Computed values

At the r2SCAN level, Ni3Sb (Pmmn, orthorhombic) shows an elastic stiffness constant C44 of 70.4 GPa, an elastic stiffness constant C55 of 37.5 GPa and an elastic stiffness constant C66 of 67.1 GPa.
According to r2SCAN, K2Mg2TeO6 (C2/m, monoclinic) has a n(K 3p) per atom summed over filled states of 6.0, an occupied K 3p band centre relative to the VBM of -11.96 eV, a n(Te 5s) per atom summed over filled states of 0.7, an occupied Te 5s band centre relative to the VBM of -8.55 eV, a n(Te 5p) per atom summed over filled states of 1.3 and an occupied Te 5p band centre relative to the VBM of -4.58 eV.
At the r2SCAN level, Re2Tc5Os2Ge (Amm2, orthorhombic) shows a shear elastic modulus of 140 GPa and a modulus of elasticity in tension of 369 GPa.
According to r²SCAN with HSE06 band edges, an Ag-on-Sn antisite (AgSn) in AgSnO(PO4) (C2/c, monoclinic) (in equilibrium with the phases into which the crystal would decompose) has a formation energy (charge -2, Fermi level at VBM) of 5.27 eV and a formation energy (charge -3, Fermi level at VBM) of 8.59 eV.
According to r²SCAN+rVV10, C20H12Cd3N2O12 (P-1, triclinic) has an elastic stiffness constant C24 of -12.1 GPa, an elastic stiffness constant C25 of -0.9 GPa, an elastic stiffness constant C26 of -6.5 GPa, an elastic stiffness constant C34 of -36.6 GPa, an elastic stiffness constant C35 of -9.0 GPa and an elastic stiffness constant C36 of 7.8 GPa.
At the PBEsol ΔSCF, scaled to measurement level, Y2Be2SiO7 (P2_1, monoclinic) (site: Y1) shows a predicted lowest Ce³⁺ 4f → 5d excitation energy of 3.11 eV.
According to HSE06, Ca2AlCrO5 (Ima2, orthorhombic) has a calculated minimum direct band gap of 4.51 eV.
According to r²SCAN+rVV10, amorphous Sb40Ge6Te54 (remark: a learned potential made the glass; this method failed its lab check; its conductivities tend to be low) has a κAF(300 K) of 0.152 W/m-K and an α(300 K) of 0.132 mm²/s.
At the r²SCAN+rVV10 shifted to the HSE06 gap level, PuSe2Br2 (P-1) shows a calculated absorption threshold measured from the band-gap energy of 0.15 eV, a direct optical absorption onset E_onset at 10 μm⁻¹ of 1.35 eV, a direct absorption coefficient at 589 nm of 14 per μm and a theoretical maximum power conversion efficiency of a 0.5 μm thick solar cell from direct absorption of 26.3 %.
At the r2SCAN level, Ba2InO3Cl (P4/nmm, tetragonal) shows an ω_max of 629 1/cm, a highest longitudinal-optic mode frequency at the Brillouin zone centre of 615 1/cm, an average phonon frequency of 215 1/cm, a Debye temperature from the first moment of the phonon density of states of 412 K, a largest phonon band gap of 0 1/cm and a zero-point energy correction of 39.9 meV per atom.
At the r2SCAN level, Sr2Rh2Ga (C2/c, monoclinic) shows a shear elastic modulus of 27 GPa and a modulus of elasticity in tension of 73 GPa.
At the r²SCAN with HSE06 band edges level, a native Cu interstitial (Cu_i) in YCuS2 (Pnma, orthorhombic) (in the growth that favours it most) shows a formation energy (charge +1, Fermi level at VBM) of -0.71 eV, a formation energy (charge 0, Fermi level at VBM) of 1.90 eV and a formation energy (charge -1, Fermi level at VBM) of 4.56 eV.
At the HSE06 level, MgTiCl6 (R-3, rhombohedral) shows a calculated minimum vertical band gap of 3.280 eV, a Voigt–Reuss–Hill shear modulus of 20.11 GPa, a Young's modulus (Voigt–Reuss–Hill average) of 46.82 GPa, a C11 of 42.69 GPa, a C12 of 2.54 GPa and a C13 of 16.49 GPa.
At the r²SCAN-L level, PtAlIn (P4/nmm, tetragonal) (+2.25% uniaxial strain along [100]) shows a mean atomic volume of 19.8 A^3/atom.
According to r2SCAN, CaScGe2 (Amm2, orthorhombic) has an ωp of 3.33 eV, an RMS Fermi velocity of 3.99 ×10⁵ m/s, a resistivity–mean free path product (ρλ) of 18.9 ×10⁻¹⁶ Ω m², a minimum plasma frequency of 1.67 eV, a maximum Drude plasma frequency of 4.79 eV and a product of resistivity and electron mean free path along the most favourable axis of 9.29 ×10⁻¹⁶ Ω m².
According to r²SCAN+rVV10, Ba2BiFeSe5 (Pnma, orthorhombic) has an unsigned on-site spin magnetic moment (Fe, w/ SOC) of 3.49 μB.
At the PET-OMAD, Reuss's bound at 300 K, on a structure that the potential relaxed and DFT didn't level, rock-salt zirconium(IV) carbide shows a K0 of 221 GPa. Experimentally, ZrC (Fm-3m) has a bulk modulus of 214.2 GPa (NaCl type (B1), 298 K, sample density 6.118 g/cm3).
According to HSE06, SrCaCrF7 (Pnma, orthorhombic) has a size of the largest magnetic moment inside any chromium atomic sphere of 2.40 μB.
At the HSE06 level, Li2CoAlO4 (C2/m, monoclinic) shows a calculated band-gap energy of 4.55 eV.
At the r2SCAN level, the (001) surface of Sr2VN3 (C2/c) (ending in N over Sr) shows an energy of occupied surface states above the valence band maximum of 0.14 eV and a mean of the two principal surface stresses (tension positive) of 1.3 N/m.
At the HSE06 + SOC level, holes in the valence band of SrThBr6 (Pmma, orthorhombic) shows an absolute Seebeck coefficient S(T = 300 K) at doping level N = 1e+18 cm⁻³ of 540 μV/K, an absolute Seebeck coefficient S(T = 300 K) at doping level N = 1e+19 cm⁻³ of 345 μV/K, an absolute Seebeck coefficient S(T = 300 K) at doping level N = 1e+20 cm⁻³ of 170 μV/K and an absolute Seebeck coefficient S(T = 300 K) at doping level N = 1e+21 cm⁻³ of 56 μV/K.
According to r²SCAN + SOC, electrons as charge carriers in CsMo3S3 (P6_3/m, hexagonal) (remark: The undoped crystal's own electrons and holes change the coefficient by 10 μV/K or more up to 10²⁰ per cm³ at 300 K, up to 10²⁰ at 600 K and up to 10²⁰ at 900 K, and the second set's often at heavier doping and lower temperature too. Those values hang on the gap, and on giving electrons and holes the same relaxation time. r2SCAN usually makes a gap too narrow. HSE06 gives these bands a gap of 0.02 eV) has an absolute Seebeck coefficient S(T = 300 K) at doping level N = 1e+18 cm⁻³ of -1 μV/K, an absolute Seebeck coefficient S(T = 300 K) at doping level N = 1e+19 cm⁻³ of -5 μV/K and an absolute Seebeck coefficient S(T = 300 K) at doping level N = 1e+21 cm⁻³ of -10 μV/K.
According to r2SCAN, InZr2SiN5 (P21/m) has a formation enthalpy of -1.21 eV per atom.
At the HSE06 with spin-orbit coupling where it matters, at 300 K level, Tl2SrF4 (I4/mmm) shows a m*_DOS,h (HSE06) of 5.20 mₑ.